Computed values

Formula & Space group & Case & Functional & Remark & Maximum zone-center phonon frequency (no LO-TO splitting) [1/cm] & experiment \\
\hline
Ag8 Cu1 & I4/mmm & - & GFN1-xTB (tight binding) & without LO-TO splitting & 154 & - \\
Ta1 W5 & Cmmm & at 1.5 GPa & hybrid DFT (HSE06) & without LO-TO splitting & 231 & - \\
Be1 Hg2 Se5 Zn2 & I-4m2 & +2.4% uniaxial strain along [100], other dimensions held & hybrid DFT (HSE06) & without LO-TO splitting & 467 & - \\
Ge2 S3 & R-3m & - & rev-vdW-DF2 & without LO-TO splitting & 333 & - \\
Cl6 Na2 Pb1 Sr1 & R3 & on the lattice of Na2SrPbBr6 & DFT-PBEsol & without LO-TO splitting & 201 & - \\
Au4 In1 Si1 & P-1 & - & DFT-PBEsol & without LO-TO splitting & 332 & - \\
Ni1 Si1 Sr1 & P4/nmm & - & DFT-PBEsol & without LO-TO splitting & 360 & - \\
S1 Tl1 & I4/mcm & on the lattice of TlSe & MACE-MPA-0 (machine-learned potential) & without LO-TO splitting & 275 & - \\
Al2 Ca1 O6 Si1 & Cc & - & DFT (r2SCAN) & without LO-TO splitting & 1033 & - \\
perovskite KMgF3 & Pm-3m & - & r2SCAN-L & without LO-TO splitting & 473 & highest zone-centre phonon = 498 cm⁻¹ (cubic perovskite, highest of three infrared-active f1u modes, infrared absorption) \\
wurtzite BeS & - & - & DFT (r2SCAN) & without LO-TO splitting & 609 & - \\
cubic Hf3N4 & - & -1.5% uniaxial strain along [110] & hybrid DFT (HSE06) & without LO-TO splitting & 712 & - \\
SrPdMg & P-6m2 & - & DFT-PBEsol & without LO-TO splitting & 262 & - \\
C1 Ge2 Sn3 & I-4m2 & - & rev-vdW-DF2 & without LO-TO splitting & 424 & - \\
Au3AsSe4 & P-43m & - & SevenNet-0 (machine-learned potential) & without LO-TO splitting & 140 & - \\
Ru3CoNi2 & Pmmm & - & DFT-PBEsol & without LO-TO splitting & 248 & - \\
Cd1 Se2 Te3 Zn4 & R3m & +2% uniaxial strain along [1-100] & Stillinger-Weber (force field) & without LO-TO splitting & 310 & - \\
type-II clathrate Ge & - & - & DFT (r2SCAN) & without LO-TO splitting & 287 & Ge (diamond type, Fd-3m): highest zone-centre phonon = 301 cm⁻¹ (Raman scattering) \\
SiC & Cmmm & - & DFT (LDA) & doubtful: the k-mesh, or the interpolation on it, may be too coarse; without LO-TO splitting & 1455 & SiC (3-layer polytype, F-43m): highest zone-centre phonon = 795 cm⁻¹ (Raman) \\
C1 Mo1 Si1 W1 & Pmm2 & - & DFT-PBEsol & without LO-TO splitting & 565 & - \\
Al3 Mg1 Sr1 & I-4m2 & - & DFT-PBEsol & without LO-TO splitting & 355 & - \\
V1 W2 & C2/m & - & hybrid DFT (HSE06) & without LO-TO splitting & 306 & - \\
As2 Ga2 Sr1 & P2/m & - & DFT (r2SCAN) & without LO-TO splitting & 283 & - \\
Cd3 Mg1 S2 Se2 & R-3m & - & MACE-MPA-0 (machine-learned potential) & without LO-TO splitting & 281 & - \\